Compound & Symmetry & Method & Remark & Result & experiment \\
\hline
cubic BaAuAl & P2$_{1}$3 & r²SCAN & - & convex hull distance ΔE$_{hull}$ 0.0 meV/atom; atomization energy per atom 3.72 eV atom⁻¹; density of states at the Fermi energy 0.22 per eV per atom; unrenormalised electronic heat capacity coefficient 1.59 mJ/(mol K²); mass per unit volume 6.98 g/cm³; formation energy with SOC -0.725 eV atom⁻¹ & - \\
monoclinic YRuH$_{4}$ & P2$_{1}$/c & r²SCAN & - & convex hull distance ΔE$_{hull}$ 0.0 meV/atom; atomization energy per atom 3.84 eV atom⁻¹; density of states at the Fermi energy 0.10 per eV per atom; unrenormalised electronic heat capacity coefficient 1.38 mJ/(mol K²); mass per unit volume 6.00 g/cm³ & - \\
C15 ErPt$_{2}$ & - & r²SCAN & 4f levels left out & convex hull distance ΔE$_{hull}$ 58 meV/atom; density of states at the Fermi energy 0.53 per eV per atom; unrenormalised electronic heat capacity coefficient 3.72 mJ/(mol K²); mass per unit volume 16.87 g/cm³; formation energy with SOC -1.181 eV atom⁻¹ & formation enthalpy -323.3 kJ/mol (powder, direct synthesis calorimetry) \\
BaMg5Pd2 & Immm & r²SCAN & - & convex hull distance ΔE$_{hull}$ 10 meV/atom; atomization energy per atom 2.76 eV atom⁻¹; density of states at the Fermi energy 0.55 per eV per atom; unrenormalised electronic heat capacity coefficient 10.40 mJ/(mol K²); mass per unit volume 4.10 g/cm³ & - \\